Compound	Space group	System	Theory	Remark	Result	expt.
glassy Si₀.₅₃₆C₀.₂₁₄N₀.₂₅:H (16 at.% H, ρ = 2.093 g/cm³)	-	-	r²SCAN+rVV10	a learned potential made the glass; this method failed its lab check; its conductivities tend to be low	harmonic (Allen-Feldman) thermal conductivity at 600 K 0.869 W/mK	-
Cu6Zn3Ga2	C2/m	-	DFT (r2SCAN)	-	atomic volume 13.1 Å³ per atom	-
Sr₂MgRhO₆	I4/m, No. 87	(110)-oriented surface, top layer O, then MgRhO₂, from the bulk band edges	hybrid DFT (HSE06)	-	E_vac − E_VBM 6.72 eV	-
BaZn2Si2O7	Cmcm	Ba vacancy	r²SCAN with HSE06 band edges	further charges may be stable	charge-state transition level (−1/−2) referenced to the VBM 1.89 eV; charge-state transition level (−1/−2) under the CBM 3.38 eV	-
MgTi₁₁B₂₄	R3̄m, No. 166	(011̄1)-oriented surface	DFT (r2SCAN)	-	surface formation energy 3.36 J m-2	-
Sm₁₈Si₄As₁₇	P3̄m1, No. 164	-	DFT (r2SCAN)	-	bulk modulus B_0 79 GPa	-
K₃AgS₂	R3̄c, No. 167	-	hybrid DFT (HSE06)	-	calculated minimum direct energy gap 3.51 eV; calculated E_g (with SOC) 3.38 eV	-
wulfenite (PbMoO₄)	-	-	r²SCAN+U	-	calculated band gap 3.03 eV	-
TiPt2S6	R-3	at 6 GPa	HSE06+D3	-	calculated band gap 0.82 eV	-
RbNTeO₃F₄	P1̄, No. 2	-	DFT (r2SCAN)	-	electron effective mass at 24° from [11̄1̄] 11 mₑ; electron effective mass at 23° from [111̄] 22 mₑ; electron effective mass at 20° from [11̄1] 25 mₑ	-
NbMo₂Se₂Te₄	P3m1, No. 156	-4.5% biaxial strain in the (0001) plane	optB88-vdW	-	mean density of states in a window of roughly ±0.2 eV centred on E_F 0.395 states/eV per atom	-
cuprite Cu₂O	Pn3̄m, No. 224	As hopping between interstitial positions, 1- charge state	DFT (r2SCAN)	The lowest form's or the saddle's largest moves, in the smaller cell and then in HSE06, add up to over 0.8 Å, so HSE06's value is less sure	migration barrier in all three dimensions 0.75 eV	-
BaScTe₃	C2/m, No. 12	-	r²SCAN+rVV10	-	convex hull distance ΔE_hull 137 meV per atom; atomization energy per atom 4.25 eV per atom; crystallographic density D_x 5.17 g/cc; formation enthalpy with spin-orbit coupling -1.452 eV per atom	-
K₂CdPb	Cmcm, No. 63	-	HSE06 with spin–orbit coupling	-	intrinsic a-axis conductivity normalised by the relaxation time τ at 300 K 0.0029 ×10¹⁸ per Ω m s; intrinsic a-axis conductivity normalised by the relaxation time τ at 600 K 0.23 ×10¹⁸ per Ω m s; intrinsic a-axis conductivity normalised by the relaxation time τ at 900 K 1.1 ×10¹⁸ per Ω m s; intrinsic σ/τ along b at 300 K 0.0030 ×10¹⁸ per Ω m s; intrinsic σ/τ along b at 600 K 0.21 ×10¹⁸ per Ω m s; intrinsic σ/τ along b at 900 K 0.96 ×10¹⁸ per Ω m s	-
CaCo₂SbN	Cmcm, No. 63	-	DFT (r2SCAN)	-	average QTAIM charge of Ca 1.46 e; average QTAIM charge of Co 0.16 e; average QTAIM charge of Sb -0.39 e; average QTAIM charge of N -1.39 e	-
InCu₂Sb	R3̄m, No. 166	-	hybrid DFT (HSE06)	doubtful: it relaxed to a cell whose proportions differ from the given one's by over 8%	elastic stiffness coefficient c44 1.74 GPa	-
Sc5RhPd2	Pbam	-	DFT (r2SCAN)	-	optical absorption per unit volume of a small spherical particle in water between 400 and 700 nm 19 μm²/μm³; optical absorption per unit volume of a small spherical particle in water between 700 and 1350 nm 5.5 μm²/μm³	-
Ba₇Ti₂Ta₄O₂₁	R3̄m, No. 166	-	DFT (r2SCAN)	-	convex hull distance ΔE_hull 2 meV per atom; atomization energy per atom 6.73 eV per atom; crystallographic density D_x 7.37 g/cc; formation enthalpy with spin-orbit coupling -3.339 eV per atom	-
C₁₀H₁₀B₂N₄	P2₁/m, No. 11	-	r²SCAN+rVV10 shifted to the HSE06 gap	-	static refractive index n(0) 1.79; high-frequency dielectric constant 3.20; RI at 589 nm 1.83; Δn (long-wavelength limit) 0.365; birefringence (λ = 589 nm) 0.404; V_d 25	-
WNbS2Se2	P-6m2	-	r²SCAN+D3(BJ)	-	crystallographic density D_x 6.933 g/cc; mean NN distance 2.501 Å; lattice constant a 3.301 Å; length of lattice vector c 12.66 Å; mean bond length between the Nb site and its 6 nearest neighbours 2.565 Å	-
monoclinic ZrO₂	P2₁/c, No. 14	complex formed by a Cl-for-O substitution and a Si-for-Zr substitution	hybrid DFT (HSE06)	Cl_O–Si_Zr(+5) can rearrange into a lower defect; Cl_O–Si_Zr(+5) may not be converged; the host may rearrange around Cl_O–Si_Zr(+5); the host may rearrange around Cl_O(+3)	association energy (Cl_{O}••• + Si_{Zr}• + h⁺ ⇌ (Cl_{O}–Si_{Zr})•••••, positive means attraction) 0.97 eV	-
Na₄Pa₃TaN₈	R3̄m, No. 166	-	DFT (r2SCAN)	-	heat of formation -1.31 eV per atom	-
CsCdZnCl₅	C2/c, No. 15	-	r²SCAN+rVV10	-	electron band mass 0.47 mₑ	-
LaCoO₃	P1̄, No. 2	-	DFT (r2SCAN)	-	crystallographic density D_x 7.18 g/cc; atomization energy per atom 5.99 eV per atom	LaCoO3 (R-3c): density 7280 kg/m³, or 7.28 g/cm³ (298 K, from lattice constants)
Cs₄LaAc₃Se₈	R3̄m, No. 166	-	r²SCAN+rVV10	-	heat of formation -2.10 eV per atom	-
Y₄RhS₃	Cmmm, No. 65	-	DFT (r2SCAN)	-	imaginary dielectric function ε_2 (interband only) at 3 eV 7.0; imaginary dielectric function ε_2 (interband only) at 5 eV 7.3	-
Sc2CuZn	Fm-3m	-	DFT (r2SCAN)	-	wavelength of the reflectance dip 500 nm; reflectivity at the bottom of the spectral dip 37 %	-
MnFeAl₂	Pmmm, No. 47	-	DFT (r2SCAN)	-	site magnetic moment (max.) 3.30 μB; saturation magnetic polarisation J_s 0.00 T; magnitude of the spin polarization at the Fermi level 0.00 %	MnFeAl2 (alloy, Pm-3m): saturation moment per atom 0.4725 μB (5 K, vibrating sample magnetometry)
LuCdSn₂	P4/nmm, No. 129	-	DFT (r2SCAN)	-	heat of formation -0.38 eV per atom	-
CuInSeS	Cc, No. 9	-	DFT (r2SCAN)	-	heat of formation -0.60 eV per atom	-
CsZn4Ga5Se12	P1	-	hybrid DFT (HSE06)	-	calculated band gap 2.53 eV	-
CH10AlFN2O6P2	Cmcm	O on F's site	r²SCAN+rVV10 with HSE06 band edges	further charges may be stable	photoluminescence linewidth at 300 K for recombination of a conduction-band electron with the defect in charge state 0 0.92 eV	-